Computed values

Calculations on Li2GeTe3 in Cmc21, orthorhombic with HSEsol yield a formation energy per atom of -0.6 eV/atom. With HSE, we obtain for CaNb2O6 in Pmma, orthorhombic a formation energy per atom of -2.9 eV/atom. As measured, CaNb2O6 (Pbcn) has a formation enthalpy of -2664 kJ/mol (powder, 298.15 K). With PET-OMAD-S (machine-learned potential), we obtain for Ru2GeSb in Pmc21, orthorhombic a formation energy per atom of -0.1 eV/atom. With r²SCAN, we obtain for Li2BiNpSe4 in P2/m, monoclinic a formation energy per atom of -1.3 eV/atom. Calculations on Fe5Ge3O12 in Fdd2, orthorhombic with r2SCAN+U yield a formation energy per atom of -1.7 eV/atom. Calculations on LaLuS2 in R-3m, rhombohedral with SevenNet-l3i5 (machine-learned potential) yield a formation energy per atom of -2.0 eV/atom. Calculations on Cr2TaNbC4 in R-3m, rhombohedral with r2SCAN+rVV10 (remark: doubtful: it includes the strain energy of another functional's geometry) yield a formation energy per atom of -0.3 eV/atom. With r²SCAN, we obtain for Ag7NbS6 in P1 a formation energy per atom of -0.3 eV/atom. Calculations on Sc2VRu3 in P63/mmc with r²SCAN yield a formation energy per atom of -0.5 eV/atom. Calculations on SnPt3Se8 in C2/m, monoclinic with r2SCAN+rVV10 (remark: doubtful: it includes the strain energy of another functional's geometry) yield a formation energy per atom of -0.5 eV/atom. Calculations on MgNi2O4 in I41/amd, tetragonal with HSE yield a formation energy per atom of -1.6 eV/atom. With r2SCAN+rVV10, we obtain for Tl3La2NpSe6 in C2/m a formation energy per atom of -1.6 eV/atom.